Calculated properties

| Crystal | Symmetry | System | Method | Remark | top zone-centre optical mode [1/cm] | lab value |
|---|---|---|---|---|---|---|
| CdLi<sub>2</sub>F<sub>6</sub> | Fm-3m, #225 | - | hybrid DFT (HSE06) | without LO-TO splitting | 526 | - |
| KNbSe3 | Amm2 | - | DFT (PBEsol) | without LO-TO splitting | 287 | - |
| Sr2AlTaO6 | P4/mmm | - | r2SCAN0 | without LO-TO splitting | 811 | - |
| orthorhombic TiLa<sub>2</sub>O<sub>5</sub> | - | - | DFT (r2SCAN) | without LO-TO splitting | 827 | - |
| Ge<sub>2</sub>S<sub>3</sub> | R-3, #148 | uniaxial [0001] strain of +1% | rVV10 | without LO-TO splitting | 274 | - |
| CdCaOS | P6<sub>3</sub>mc, #186 | - | hybrid DFT (HSE06) | without LO-TO splitting | 558 | - |
| Al<sub>3</sub>GaN<sub>2</sub>P<sub>2</sub> | Pm, #6 | - | DFT (PBEsol) | without LO-TO splitting | 640 | - |
| Ni<sub>2</sub>AuIO<sub>6</sub> | R3, #146 | - | PET-OMat-S (machine-learned potential) | without LO-TO splitting | 565 | - |
| MgCu<sub>2</sub>SiS<sub>4</sub> | Pc, #7 | - | hybrid DFT (HSE06) | without LO-TO splitting | 530 | - |
| Cu<sub>2</sub>PbSrAs<sub>2</sub> | P-3m1, #164 | - | HSE12 | without LO-TO splitting | 191 | - |
| MgBi<sub>2</sub>O<sub>5</sub> | Cmcm, #63 | - | DFT (r2SCAN) | has imaginary modes; without LO-TO splitting | 580 | - |
| Y<sub>2</sub>CS | R-3m, #166 | - | PET-MAD-S 1.6 (machine-learned potential) | without LO-TO splitting | 477 | - |
| PbGeSi4N8 | I-4 | - | DFT (PBEsol) | without LO-TO splitting | 972 | - |
| BaCa3(CO3)4 | R32 | - | DFT (r2SCAN) | has imaginary modes; without LO-TO splitting | 1483 | - |
| monoclinic C8H6CdClN3O3S | P21 | - | r2SCAN+rVV10 | without LO-TO splitting | 3219 | - |
| AlMn<sub>3</sub>Cr<sub>2</sub> | P4/mmm, #123 | at 10 GPa | DFT (PBEsol) | without LO-TO splitting | 406 | - |
| Sn<sub>2</sub>CaSb | P4/mmm, #123 | under biaxial strain of -4.5% in the (001) plane, other dimensions fixed | PET-OMat-S (machine-learned potential) | without LO-TO splitting | 194 | - |
| MnRh | Pm-3m | - | HSEsol | without LO-TO splitting | 237 | - |
| Cu<sub>6</sub>La<sub>6</sub>O<sub>17</sub> | P312, #149 | - | DFT (r2SCAN) | without LO-TO splitting | 675 | - |
| niobium monosulfide | P-6m2, #187 | (10-10) plane strained biaxially by +2% | DFT (r2SCAN) | without LO-TO splitting | 342 | - |
| tungsten difluoride dioxide | Pmc2<sub>1</sub>, #26 | - | r2SCAN+rVV10 | has imaginary modes; without LO-TO splitting | 1044 | - |
| N2H8AtCl | F-43m | at 6 GPa | DFT (PBEsol) | doubtful: two programs disagree under PBEsol; without LO-TO splitting | 3086 | - |
| β-tungsten disilicide | - | - | DFT (r2SCAN) | without LO-TO splitting | 422 | WSi2 (I4/mmm): highest zone-centre phonon 450 cm⁻¹ (film, Raman scattering) |
| ZnScAlSe3Te | P1 | on the lattice of ZnGaAlSe3Te | DFT (r2SCAN) | without LO-TO splitting | 364 | - |